Simulation summary

Formula; Space group; measured; Theory; V/N [Å³/atom]
Li₃Ni₄Ge₂; #164; -; r²SCAN; 11
V₂Mo₃; #69; -; HISS; 14
MgIn₁₀Se₁₀S₆; #160; -; r²SCAN; 26
Sr₂YPt₄In₃; #115; -; r²SCAN; 24
Zn₆LaSc; #123; -; WC; 17
CaB3O4(OH)3·H2O; P21/c; CaB3H5O8 (P21): volume 8.30 Å³/atom (diffraction); r²SCAN; 8
TaPtTe5; Cmcm; -; r2SCAN+rVV10; 28
TiRuC; Pmn21; -; r²SCAN; 12